Calculated properties

Ni4SnSe8 in F-43m by r2SCAN -> formation energy from the elements -0.3 eV/atom
monoclinic ZnNi2O5 in C2/m by r2SCAN+U -> formation energy from the elements -0.9 eV/atom
tetragonal Cu2NiW in P4mm by LDA -> formation energy from the elements 0.1 eV/atom
orthorhombic AlSBr in Pmn2_1 by r2SCAN+D4 -> formation energy from the elements -1.4 eV/atom
D024 Pd3Ti by HSEsol -> formation energy from the elements -0.8 eV/atom; vs experiment: formation enthalpy = -260 kJ/mol, or -0.6737 eV/atom (powder, direct synthesis calorimetry)
monoclinic Ti3CaSr2O9 in Pm by PBEsol -> formation energy from the elements -3.2 eV/atom
rhombohedral BiCm3Sn4O14 in R-3m by r2SCAN -> formation energy from the elements -2.4 eV/atom
2-MnP4 by revPBE+D3 -> formation energy from the elements -0.5 eV/atom